- MoWTa2P4 (P-6m2), Nb_Ta, substitution level 1/8: DFT (r2SCAN) a-axis lattice constant 3.273 Å, unit-cell edge length c 13.01 Å, average bond length at the dopant site (6 nearest neighbors) 2.524 Å, ΔV_atom/V_atom 0.072 %
- Bi2SrO6 (P-31m): DFT (r2SCAN) a-axis lattice constant 5.571 Å, unit-cell edge length c 5.366 Å, crystal density 6.926 g cm⁻³, average nearest-neighbor distance 2.163 Å [measured: a = 5.541, c = 5.34 Å (diffraction)]
- Sn4CuAuPd4 (Pm), +1.2% uniaxial strain parallel to [010]: DFT (r2SCAN) a-axis lattice constant 5.525 Å, unit cell dimension b 4.512 Å, unit-cell edge length c 7.624 Å, crystal density 10.15 g cm⁻³, average nearest-neighbor distance 2.653 Å, min. Pd–1NN distance 2.569 Å
- YInO3 (P63cm), Li substituting for In, 1 in 6: hybrid DFT (HSE06) a-axis lattice constant 6.261 Å, unit-cell edge length c 12.20 Å, average bond length at the dopant site (5 nearest neighbors) 2.128 Å, ΔV_atom/V_atom -0.706 %
- Be2SSe (I-42d), under 8 GPa: DFT (r2SCAN) a-axis lattice constant 4.886 Å, unit-cell edge length c 9.766 Å, crystal density 3.677 g cm⁻³, average nearest-neighbor distance 2.091 Å, min. Be–1NN distance 2.065 Å, distance from Be to its farthest first-shell neighbor 2.168 Å
- Sn4Pd2Sb (R-3m): DFT (r2SCAN) a-axis lattice constant 4.528 Å, unit-cell edge length c 28.55 Å
- Ti2Sr2Ba2Te7Se (P1): DFT-PBEsol a-axis lattice constant 7.307 Å, unit cell dimension b 7.358 Å, unit-cell edge length c 9.379 Å, crystal density 5.262 g cm⁻³, average nearest-neighbor distance 2.759 Å, min. Te–1NN distance 2.560 Å
- MoZn (P21/m): DFT (r2SCAN) a-axis lattice constant 2.709 Å, unit cell dimension b 4.331 Å, unit-cell edge length c 5.056 Å, crystal density 9.098 g cm⁻³, average nearest-neighbor distance 2.552 Å, angle between the a and c axes of the conventional cell 96.87 deg
- CuO (P4_2/mmc), P_O, P doping level: 25%: DFT (r2SCAN) a-axis lattice constant 3.067 Å, unit-cell edge length c 5.249 Å, average bond length at the dopant site (4 nearest neighbors) 2.167 Å, ΔV_atom/V_atom 15.06 %
- Fe2CaC2 (I4/mmm): DFT (r2SCAN) a-axis lattice constant 3.464 Å, unit-cell edge length c 9.803 Å, crystal density 4.963 g cm⁻³, average nearest-neighbor distance 2.112 Å, min. Ca–1NN distance 2.967 Å, distance from Ca to its farthest first-shell neighbor 3.464 Å
- AgTe (Pnma): PBE0 a-axis lattice constant 20.360 Å, unit cell dimension b 8.914 Å, unit-cell edge length c 4.735 Å [measured: a = 20.1, b = 8.882, c = 4.614 Å (diffraction, on the paper's own axes)]
- C14H12Cl6Si2 (P-1): HSE06+D3 a-axis lattice constant 6.440 Å, unit cell dimension b 8.660 Å, unit-cell edge length c 9.493 Å, crystal density 1.607 g cm⁻³, average nearest-neighbor distance 1.318 Å, min. H–1NN distance 1.082 Å
- Sn3Pd2RhY3 (P31m), Cd_Sn, substitution level 1/9: DFT (r2SCAN) a-axis lattice constant 7.636 Å, unit-cell edge length c 3.815 Å, average bond length at the dopant site (12 nearest neighbors) 3.164 Å, ΔV_atom/V_atom 0.028 %
- C15 TaCo2 (Fd-3m): DFT-PBE a-axis lattice constant 6.725 Å [measured: a = 6.761 Å (C15, 298 K)]
- HfGeO4 (I41/a): DFT-PBEsol a-axis lattice constant 4.853 Å, unit-cell edge length c 10.482 Å [measured: a = 4.862 Å (scheelite, X-ray diffraction)]
- 1T-HfSe2, Re_Hf, substitution level 1/18: r2SCAN+rVV10 a-axis lattice constant 3.744 Å, unit-cell edge length c 6.200 Å, average bond length at the dopant site (6 nearest neighbors) 2.586 Å, ΔV_atom/V_atom -0.722 %